fcc Pd | GGA-PBEsol | volume 15 A^3/atom [measured: volume = 14.75 Å³/atom (diffraction)]
MnFeB2O6 in No. 2 | HSE | largest sphere-integrated Fe moment magnitude 4.06 Bohr magnetons | largest sphere-integrated Mn moment magnitude 3.37 Bohr magnetons
Zn3Ni2Ti2 in No. 166 | r²SCAN | color coordinate L* 77 | color coordinate a* 6 | color parameter b* 7 | CIE 1976 a,b chroma 9
Ga5Zn6Ag in No. 47 | r²SCAN | imaginary part of the interband dielectric function at 0.5 eV 116 | imaginary part of the interband dielectric function at 0.75 eV 64 | imaginary part of the interband dielectric function at 1 eV 61 | imaginary part of the interband dielectric function at 1.25 eV 64 | imaginary part of the interband dielectric function at 1.5 eV 54 | imaginary part of the interband dielectric function at 2 eV 31
ZnRh5Mg2As2 in No. 127 | r²SCAN | As 4p orbital occupancy per atom 3.6 | As 4p-band center vs. E_F (occupied states) -5.67 eV
Mg3RuRh2Ga3 in P-62m | r²SCAN | imaginary part of the interband dielectric function at 0.5 eV 95 | imaginary part of the interband dielectric function at 0.75 eV 57 | imaginary part of the interband dielectric function at 1 eV 40 | imaginary part of the interband dielectric function at 1.25 eV 27 | imaginary part of the interband dielectric function at 1.5 eV 18 | imaginary part of the interband dielectric function at 2 eV 16
(110) AuCu4Dy surface in No. 216, outermost layer 2 Cu, subsurface DyCu2Au and, on the other side, outermost layer DyCu2Au, subsurface 2 Cu | r²SCAN | surface energy averaged over both terminations 1.65 J m-2 | tensile surface stress averaged over both faces and all in-plane directions 1.3 N/m
Sn3InAg4Ca2 in No. 115 | r²SCAN | Ag 4d orbital occupancy per atom 9.8 | Ag 4d-band center vs. E_F (occupied states) -5.14 eV | In 5s orbital occupancy per atom 1.3 | In 5s-band center vs. E_F (occupied states) -5.53 eV | In 5p orbital occupancy per atom 2.4 | In 5p-band center vs. E_F (occupied states) -3.02 eV
Pd7B3 in No. 186 | r²SCAN | color coordinate L* 77 | color coordinate a* 0.00 | CIE 1976 a,b chroma 5
NiCrB in No. 12 | r2SCAN+SOC | m_orb(Ni) for M ∥ b 0.007 Bohr magnetons
RuAlO4 in No. 14 | r²SCAN | √⟨u_a²⟩ of O at 298 K 0.065 Å | root-mean-square displacement of oxygen atoms along b at 298 K 0.067 Å | square root of the c-axis mean-square displacement (MSD) of O at 298 K 0.065 Å
Ti2In2O7 in No. 12, tin-on-indium substitution, in the growth regime where the defect forms most readily | r2SCAN with HSE06 band edges (remark: further charges may be stable) | E_f(q = +1, E_F = E_VBM) -3.08 eV | E_f(q = -1, E_F = E_VBM) 4.97 eV
AuSbAs in No. 198 | r2SCAN+rVV10, harmonic | RMS displacement of Sb along one axis at 298 K (r2SCAN+rVV10) 0.0934 Å
C6H6N2O4 in No. 7 | r2SCAN+rVV10 | modulus of elasticity in shear 8.3 GPa | elastic modulus 21.8 GPa | Poisson ratio (ν) 0.31 | calculated density 1.78 g/cm^3 | hydrostatic bulk modulus 18.4 GPa | A_U 1.4
Ni2IrCoW2Si6 in No. 42 | PET-OMat-S (machine-learned potential) | volume 15 A^3/atom
Fr2NaLaCl6 in Fm-3m | r2SCAN+rVV10 | La 5d orbital occupancy per atom 1.6 | La 4f orbital occupancy per atom 0.2 | centre of gravity of the occupied La 4f states with respect to the top of the valence band -0.53 eV | Cl 3p orbital occupancy per atom 5.6 | centre of gravity of the occupied Cl 3p states with respect to the top of the valence band -0.80 eV
SrTe2 in No. 62 | r2SCAN+rVV10 | E_above_hull 33 meV/atom | energy of cohesion 3.64 eV/atom | calculated density 5.76 g/cm^3 | E_form (SOC) -1.322 eV/atom
(20-1) Sn2Cd2SbP3 surface in No. 5 | r²SCAN (remark: may be polar) | surface energy 0.7 J m-2
Cu2LuDyO2Se2 in No. 99 | r²SCAN | electron effective mass 0.25 m_0
Ag2SrGeS4 in No. 23 | GGA-PBEsol | lowest ω_opt(Γ) (< 0 if imaginary) 50.09 cm^-1
GdH2Br in No. 166 | HSE | calculated minimum direct band gap 2.89 eV
(103) Ni2MgO3 surface in No. 71, outermost layer Ni2MgO3, subsurface Ni2MgO3 | r2SCAN+U | surface energy 1.1 J m-2
Mo3BaO10 in No. 14, potassium-on-barium substitution, in the growth regime where the defect forms most readily | r2SCAN with HSE06 band edges (remark: further charges may be stable) | E_f(q = +3, E_F = E_VBM) -2.68 eV | E_f(q = +1, E_F = E_VBM) 0.29 eV | E_f(q = -1, E_F = E_VBM) 2.80 eV
Hf2Ti4Sn3C3 in C2/c | r²SCAN | Hf 5d orbital occupancy per atom 3.1 | Ti 3d orbital occupancy per atom 2.8 | Ti 3d-band center vs. E_F (occupied states) -2.56 eV | Sn 5s orbital occupancy per atom 1.4 | Sn 5s-band center vs. E_F (occupied states) -7.88 eV | Sn 5p orbital occupancy per atom 2.8